We ran r2SCAN on zinc-blende gallium phosphide (space group F-43m, No. 216) and found that its largest longitudinal piezoelectric stress constant is 0.17 C/m², its max. longitudinal piezo coefficient d is 1.1 pC/N, its maximum shear piezoelectric charge constant is 2.0 pC/N, its magnitude of the hydrostatic piezoelectric coefficient d_h is 0.0 pC/N, its maximum longitudinal piezoelectric voltage coefficient g_33* is 11.3 mV m/N and its square of the maximum thickness-mode electromechanical coupling factor is 0.1 %.
When Zn on the S site (Zn_S) in ZnBe₂S₃ (space group Fdd2, No. 43) (crystallographic site 16b, atomic coordinates (0.02, 0.08, 0.62)) is calculated with DD-RSH-CAM, the E(2+/+) - E_VBM is 2.52 eV, the E_CBM - E(2+/+) is 2.17 eV, the E(+/0) - E_VBM is 2.99 eV, the E_CBM - E(+/0) is 1.70 eV, the E(0/-) - E_VBM is 3.71 eV and the E_CBM - E(0/-) is 0.98 eV.
When Ba₄Bi₃FeO₁₂ (space group Im-3m, No. 229) is calculated with r2SCAN, the molecular-field ordering temperature is 328 K, the Weiss temperature is 328 K and the magnon bandwidth is 92 meV.
We ran HSE06 on La2Ir3AgSb4 (space group P-4m2) and found that its density of electronic states g(E) within roughly 0.4 eV on either side of the Fermi level is 0.363 states/eV per atom.
When SrAu₄In₄ (space group P4₂/nmc, No. 137) is calculated with r2SCAN, the average volume of strontium atoms by Bader partitioning is 22.6 Å³, the average volume of gold atoms by Bader partitioning is 27.8 Å³ and the average volume of indium atoms by Bader partitioning is 21.0 Å³.
We ran r²SCAN+U on Mn2VSbO6 (space group P21/c) and found that its energy above the convex hull is 35 meV atom⁻¹, its ρ_calc is 5.80 g/cm^3 and its E_form (SOC) is -2.041 eV per atom.
We ran r2SCAN on TaMoGaC (space group P-6m2, No. 187) and found that its unscreened intraband plasma energy is 4.58 eV, its lowest of the three principal unscreened plasma energies is 2.39 eV, its lowest plasmon excitation energy is 21.86 eV, its solar energy absorption of an opaque layer is 42 %, its luminous transmittance T_lum for a 10 nm thin film is 25 % and its spectral extent of optical hyperbolicity is 0.00 eV.
We ran optB88-vdW on neutral La on the Rh site (La_Rh) in La₄Rh (space group I4₁/amd, No. 141) (Rh-rich limit, 30-atom supercell) (remark: doubtful: it includes the strain energy of another functional's geometry) and found that its E_f is 3.7 eV.
We ran r²SCAN+rVV10 on Cs4AuI2Br (space group P2/m) and found that its nearest-neighbour bond length d(Cs–Au) is 3.62 angstrom, its nearest-neighbour bond length d(Cs–Br) is 3.62 angstrom and its nearest-neighbour bond length d(Cs–I) is 3.80 angstrom.
When molybdenum diarsenide (MoAs₂) (space group Cmc2₁, No. 36) is calculated with PBEsol, the volume is 17 Å3/atom. Measurements on MoAs2 (C2) find a volume of 16.77 Å³/atom (diffraction).
We ran r²SCAN with HSE06 band edges on a F dopant on an O site (F_O) in Al₂MoO₆ (space group P4₂/mnm, No. 136) (crystallographic site 4f, (x, y, z) = (0.3, 0.3, 0)) (remark: further charges may be stable; Its formation energy is below zero at every Fermi level, so either the crystal takes up this defect in bulk, or a competing phase that would limit it isn't listed) and found that its unpaired-spin count for q = +1 is 0.00 and its unpaired-spin count for q = 0 is 1.
When YPt₉Al₂ (space group P4/mmm, No. 123) is calculated with r2SCAN, the compression modulus is 222 GPa.
When Sc₂TiCo₂ (space group C2/c, No. 15) is calculated with r2SCAN, the Sc 3d partial density of states at the Fermi level per eV per Sc atom is 0.72, the Ti 3d partial density of states at the Fermi level per eV per Ti atom is 1.27 and the Co 3d partial density of states at the Fermi level per eV per Co atom is 0.49.
We ran PBEsol on Cd₂HgZnSe₃S (space group Pmm2, No. 25) (biaxially strained by +2.4% in the (001) plane, cell otherwise fixed) and found that its lowest optical phonon frequency at Γ (imaginary shown as negative) is 29.55 cm-1.
We ran PBEsol+DMFT at 600 K, paramagnetic on ZnNiRuO₄ (space group Imm2, No. 44) and found that its maximum DMFT instantaneous local moment √⟨m_z²⟩ is 2.01 Bohr magnetons, its max. long-lived local moment m_z (DMFT, PM phase) is 1.84 Bohr magnetons and its DMFT band gap in the paramagnetic phase is 0.0 eV.
When P on O's site in amorphous LaAlO3 (mean over sites) is calculated with HSE06 (remark: this method missed its lab check; a learned potential made the glass; only 3 of 6 sites gave a value), the vertical level position in the gap measured from E_V, charge change +1 to 0 is 5.28 eV and the vertical defect level below E_c, charge state +1 to 0 is -0.01 eV.